DFT results

[r²SCAN] Pt₂CuB₂ [I4/mmm, no. 139]: electronic density of states N(EF) with SO coupling = 0.18 per eV per atom, atomization energy per atom with SOC = 5.46 eV per atom
[r²SCAN+rVV10 with HSE06 band edges] RuAs₂(010)/trigonal SiO₂(101̄0) heterointerface: valence band lineup (RuAs₂ measured from SiO₂) = 3.10 eV, conduction band lineup (RuAs₂ measured from SiO₂) = -3.76 eV
[DFT-LDA] Au₄ZnGe₂ [P4/mmm, no. 123]: D(E) averaged from about 0.2 eV below to about 0.2 eV above EF = 0.222 states/eV per atom
[PBEsol+DMFT] Cr₃S₂ [I4/mmm, no. 139]: largest screened d-shell local moment in the paramagnetic phase = 0.809 Bohr magnetons, largest instantaneous d-electron local moment = 2.145 Bohr magnetons, ratio of the quasiparticle effective mass to the band mass = 1.675
[r²SCAN] PrAgAs2 [Pnma]: bare plasma frequency ωpl = 2.25 eV, √⟨v_F²⟩ = 6.12 ×10⁵ m/s, ρ0 × λ = 63.1 ×10⁻¹⁶ Ω m², lowest Drude plasma frequency = 0.69 eV, max. plasma freq. = 3.16 eV, ρλ along the most favorable axis = 34.5 ×10⁻¹⁶ Ω m²
[r²SCAN+rVV10] R3m NiS(02-21) on Cmcm CaAg(001): W_sep = 2.27 J m⁻², minimum distance across the interface d_min = 2.50 Å, ΔΦ (NiS relative to CaAg) = 2.22 eV
[r²SCAN+rVV10 with HSE06 band edges] I4/m Ga2Te5(100) on P-6m2 InSe(0001): valence band lineup (Ga₂Te₅ measured from InSe) = -0.30 eV, conduction band lineup (Ga₂Te₅ measured from InSe) = 0.09 eV
[PBEsol+D3] Cs₃H₂F [Immm, no. 71]: lowest optical phonon frequency at Γ (imaginary shown as negative) = 39.30 cm^-1
[r²SCAN+rVV10] Ag2SnSiTe4 [Fmm2], (001) surface, ending in half a plane of Ag over 2 Te, from the bulk band edges: E_vac − E_CBM = 4.40 eV
[r²SCAN+rVV10] ordered HgTe₀.₂S₀.₈ [P3m1, no. 156]: calculated bandgap = 0.00 eV
[G0W0+BSE] hexagonal LiO [P63/mmc], -1.5% biaxial strain in the (10-10) plane: exciton binding energy (lowest direct state) = 2.554 eV, BSE refractive index at 589 nm = 1.611
[r²SCAN] Ti₃ZnB₄ [Pmmm, no. 47]: ρλ along the worst axis = 44.6 ×10⁻¹⁶ Ω m²
[r²SCAN+U] NaCr3O8 [C2/m]: enthalpy of formation = -1.92 eV per atom
[r²SCAN+rVV10] FeSn(101̄0) deposited on TiO₂(101) [P4₂/mnm] (remark: this method failed a lab check: work of separation): W_sep = 1.23 J m⁻²
[r²SCAN+rVV10] C₁₃H₁₃N₃O₄ [P2₁, no. 4]: formation energy relative to the convex hull = 274 meV/atom, atomisation energy per atom = 4.95 eV per atom, crystal density = 1.54 g/cm3
[GGA-PBEsol] Ag3Pd2Sn [C2]: D(E) averaged from about 0.2 eV below to about 0.2 eV above EF = 0.345 states/eV per atom
[r²SCAN+rVV10 with HSE06 band edges] kesterite AgCuZnSnSe₄, antimony at the tin position: zero-phonon line for hole capture in charge state 0 = 0.47 eV, structural relaxation energy after a defect of charge 0 captures a hole = 0.10 eV, luminescence band maximum for radiative capture of a hole by the defect with charge 0 = 0.37 eV, photoluminescence linewidth at 300 K for recombination of a valence-band hole with the defect in charge state 0 = 0.17 eV
[r²SCAN with spin–orbit coupling] As2S5 [C2/c]: thermopower of the undoped material at 900 K assuming DOS-proportional scattering = -185 uV/K
[r²SCAN] Eu₆IO₁₂ [R3̄, no. 148]: number of electrons in occupied 2p states per O atom = 4.8, band center ε_2p − EF of occupied O states = -3.48 eV
[r²SCAN+rVV10] Al₂₃.₇La₉.₇Zr₅.₄O₆₁.₁ glass (remark: a learned potential made the glass; this method failed its lab check; its conductivities tend to be low): Allen–Feldman thermal conductivity κAF at 300 K = 0.925 W m⁻¹ K⁻¹, 300 K thermal diffusivity = 0.402 mm²/s
[r²SCAN+rVV10] C₁₈H₆F₁₈N₂ [P1̄, no. 2]: first-neighbor distance r(C–H) = 1.08 Å, first-neighbor distance r(C–F) = 1.33 Å, first-neighbor distance r(C–N) = 1.33 Å, shortest C–C distance = 1.38 Å
[r²SCAN] CsBrF₆ [R3̄, no. 148]: density of states effective mass for electrons = 14 m0, conduction band effective density of states Nc at 300 K = 1.2e+21 cm^-3, energy separation to the next conduction band = 0.00 eV, effective hole mass = 14 m0, m*_DOS,h = 19 m0, effective density of states in the valence band at 300 K = 2.1e+21 cm^-3
[r²SCAN+rVV10] ZnInGaSe₄ [I4̄, no. 82]: formation energy relative to the convex hull = 3 meV/atom, atomisation energy per atom = 3.34 eV per atom, crystal density = 5.34 g/cm3
[PET-OMat-S (machine-learned potential)] CoGaGe(110) surface [F4̄3m, no. 216], 7.9 Å thick layer: surface energy = 1.11 J m⁻²
[HSE06+D3(BJ)] YPSe₄ [P1̄, no. 2]: calculated widest gap in the density of states around EF = 2.027 eV, calculated energy gap between occupied and unoccupied states = 2.027 eV
[r²SCAN+rVV10] Ba₆As₂NTe [P2₁/c, no. 14]: magnetic moment per atom = 0.10 μ_B/atom
[r²SCAN] Ba₄Zn₃Ge [Pmm2, no. 25]: Ba 5d projected DOS at the Fermi level (states/eV per Ba atom) = 0.86, Zn 3d projected DOS at the Fermi level (states/eV per Zn atom) = 0.006, Ge 4s projected DOS at the Fermi level (states/eV per Ge atom) = 0.006, Ge 4p projected DOS at the Fermi level (states/eV per Ge atom) = 0.48
[r²SCAN] Pr₂Ga [Pnma, no. 62]: B0 = 47 GPa
[r²SCAN+rVV10] K₂LaP₂S₇ [P2₁/c, no. 14]: volume = 25.5 Å³/atom; vs observed: volume 25.58 Å³/atom (169 K, diffraction)
[r²SCAN with HSE06 band edges] HoTaO₄ [C2/c, no. 15], titanium at the tantalum position, defect formation energy minimized over growth conditions: formation energy at the VBM for charge state +1 = 0.91 eV, formation energy at the VBM for charge state 0 = 1.52 eV, formation energy at the VBM for charge state -1 = 2.63 eV, formation energy at the VBM for charge state -2 = 7.81 eV
[r²SCAN+rVV10] amorphous Si53Na26Zr12Ti9 oxide (remark: a learned potential made the glass): Cahill-Pohl lower limit to the thermal conductivity at 300 K = 0.94 W m⁻¹ K⁻¹, high-temperature k_min from the Cahill model = 1.1 W m⁻¹ K⁻¹, longitudinal elastic wave speed = 5.04 km/s, vT = 2.98 km/s
[r²SCAN] Nb₄Ga₂N [Pbam, no. 55]: bare plasma frequency ωpl = 2.91 eV, √⟨v_F²⟩ = 3.51 ×10⁵ m/s, ρ0 × λ = 21.5 ×10⁻¹⁶ Ω m², lowest Drude plasma frequency = 1.88 eV, max. plasma freq. = 4.22 eV, ρλ along the most favorable axis = 10.6 ×10⁻¹⁶ Ω m²